First-principles data

PBEsol with the coupling to phonons predicts that cubic DyRhBi (F4̄3m) has a Sommerfeld coefficient γ of 10.96 mJ/(mol K²). BLYP predicts that tetragonal TaNbB₂ (P4/mmm) (remark: doubtful: it includes the strain energy of another functional's geometry) has an energy of formation of -0.6 eV per atom. PBEsol gives trigonal CaZn₂As₂ (P3̄m1) (at 4 GPa) a volume of 19 Å³ per atom. Experimentally, CaZn2As2 (P-3m1) at ambient pressure has a volume of 21.03 Å³/atom (diffraction). PBEsol gives Y2TcRu2Al (C2/m) a density of 7.93 g/cm³ and a states at Fermi level of 0.79 per eV per atom.